We ran r2SCAN on Nd3IrO7 (P2_1/c) and found that its electron effective mass along [010] is 3.8 m_e, its me* at 14° from c is 9.1 m_e and its electron eff. mass (14° off the (100) normal) is 24 m_e. We ran r2SCAN+U on Sr5Cr3O12F (P2_1) and found that its highest phonon frequency ω_max is 904 cm^-1, its highest zone-center longitudinal optical phonon frequency is 904 cm^-1, its mean vibrational frequency is 328 cm^-1, its TD derived from the average phonon frequency is 630 K, its largest gap in the vibrational density of states (VDOS) is 337 cm^-1 and its energy of zero-point lattice vibrations is 61.0 meV/atom. We ran r2SCAN on Cu8ZnAl2 (P-1) and found that its computed bandgap energy is 0.00 eV. We ran r2SCAN+rVV10 with HSE06 band edges on the CuBr (100)/AlAs (100) heterojunction, lattice match 2 (remark: not checked against measurements) and found that its valence-band offset (film minus the substrate) is 0.34 eV and its conduction-band offset (film minus the substrate) is 0.55 eV. We ran r2SCAN on Hf6ZrAl (Amm2) and found that its V/N is 21.5 Å^3/atom. We ran rev-vdW-DF2 on LiGaSe2 (Pna21) and found that its formation energy per atom is -0.90 eV per atom. We ran r2SCAN+rVV10 on NiRhSb6 (C2/m) and found that its bulk modulus K is 91 GPa. When CaBi2O6 (P-31m) is calculated with r2SCAN+rVV10, the formation energy per atom is -1.54 eV per atom. We ran r2SCAN+rVV10 with HSE06 band edges on an In (001) contact to 1L-PtTe2 (remark: this method failed a lab check: a barrier's change between two contacts, against spectra) and found that its barrier height ΦBn is 0.661 eV and its barrier height ΦBp is -0.00966 eV. We ran r2SCAN+rVV10 on SbTeSe4 (P2/m) and found that its single-crystal elastic constant C11 is 78.1 GPa, its single-crystal elastic constant C12 is 29.6 GPa, its single-crystal elastic constant C13 is 19.9 GPa, its single-crystal elastic constant C22 is 82.9 GPa, its single-crystal elastic constant C23 is 16.3 GPa and its single-crystal elastic constant C33 is 37.1 GPa. We ran r2SCAN+D3(BJ) on Ca2Pd3Sb (R-3m) and found that its formation energy per atom is -0.84 eV per atom. When NiRhPdGa (F-43m) is calculated with r2SCAN, the V/N is 13.2 Å^3/atom. When NaCl-type sodium bromide (uniaxial strain ε = +2% along [110]) is calculated with PBEsol, the lowest optical phonon frequency at Γ (imaginary shown as negative) is 130.6 cm^-1. When the interface of InAs1−xPx (x = 0.4375) with In0.9375Ga0.0625As0.6875P0.3125 on a (001) InP substrate is calculated with HSE06 with spin–orbit coupling, the conduction-band offset (second layer minus the first layer) is -0.0548 eV, the valence-band offset (first layer minus the second layer) is -0.0589 eV, the computed band gap of the first layer is 0.767 eV and the computed band gap of the second layer is 0.653 eV. We ran r2SCAN on the (Be_Al–Y_Al) defect complex in wurtzite aluminum nitride (remark: the host may rearrange around Be_Al–Y_Al(+1)) and found that its Eb (Be_Al[0] + Y_Al[+1] -> (Be_Al-Y_Al)[+1], positive = bound) is 0.42 eV. When RuN3O3Cl (P6_3mc) is calculated with r2SCAN+D3(BJ), the formation energy per atom is -0.19 eV per atom. When Nb4C2AsP (P-6m2) is calculated with r2SCAN, the volume-normalized absorption cross section of a small nanosphere in water (400–700 nm) is 13 μm²/μm³ and the volume-normalized absorption cross section of a small nanosphere in water (700–1350 nm) is 5.2 μm²/μm³. When FeB-type zirconium monosilicide is calculated with LDA, the V/N is 16.9 Å^3/atom. When it is measured, the volume is 17.41 Å³/atom (diffraction). We ran r2SCAN+rVV10 on Sr5As2OS (P4/mmm) and found that its mn* parallel to the (001) plane is 0.26 m_e and its electron effective mass along c is 1.0 m_e. We ran r2SCAN+rVV10 with HSE06 band edges on Pd(111) on La2O3(0001) (A-type sesquioxide structure) and found that its barrier height ΦBn is 2.95 eV. When Rh2TiSn (I4/mmm) is calculated with optB88-vdW, the formation energy per atom is -0.71 eV per atom. When BaSr2InO (P4/mmm) is calculated with r2SCAN+rVV10, the magnetic moment is 0.00 μ_B/atom. We ran r2SCAN on MnTa6C3S6 (C2/m) (remark: metallic, and in good metals electrons carry most of the heat) and found that its bulk-to-shear modulus ratio is 1.55, its speed of longitudinal sound waves is 4.67 km/s, its transverse speed of sound is 2.75 km/s, its average speed of sound is 3.05 km/s, its θD is 363 K and its minimum lattice thermal conductivity is 0.90 W/m-K. We ran r2SCAN+rVV10 on AmI3 (R-3) (at 300 K) and found that its a-axis phonon thermal conductivity κph is 0.35 W/m-K, its lattice thermal conductivity along the b axis is 0.35 W/m-K and its κph ∥ c is 0.23 W/m-K. When Be2Si2N3Sb (C2) is calculated with PBEsol, the lowest optical phonon frequency at Γ (imaginary shown as negative) is 128.2 cm^-1, the mean high-frequency relative permittivity is 7.019 and the static refractive index n(0) averaged over directions is 2.649. When CsSb (P212121) is calculated with HSE06, the computed smallest direct band-gap energy Eg,dir is 1.11 eV and the computed electronic band gap Eg with SOC included is 1.06 eV. In experiments on it, the band gap is 0.8 eV. We ran r2SCAN+rVV10 on CaInP (P3m1) and found that its ab-plane hole mass is 1.1 m_e and its effective hole mass along the crystallographic c axis is 0.14 m_e. When GaSe/SiH bilayer is calculated with HSE06 with r2SCAN's spin-orbit shift, the computed band gap of the bottom layer is 2.91 eV and the computed band gap of the top layer is 2.98 eV. We ran r2SCAN+rVV10 with HSE06 band edges on the RbAu (110)/Ge (100) heterojunction, lattice match 3 and found that its valence-band offset (film minus the substrate) is -0.217 eV and its conduction-band offset (film minus the substrate) is -0.708 eV. We ran r2SCAN on ZrNbB4 (P6/mmm) and found that its single-crystal elastic constant C11 is 589 GPa, its single-crystal elastic constant C12 is 91.1 GPa, its single-crystal elastic constant C13 is 154 GPa, its single-crystal elastic constant C33 is 446 GPa and its single-crystal elastic constant C44 is 251 GPa. We ran r2SCAN on VRu4Ga3 (I4/mmm) and found that its ρλ figure of merit along the worst transport axis is 12.2 ×10⁻¹⁶ Ω m². We ran HSE06 on HfWC (P31m) and found that its formation energy per atom is -0.44 eV per atom.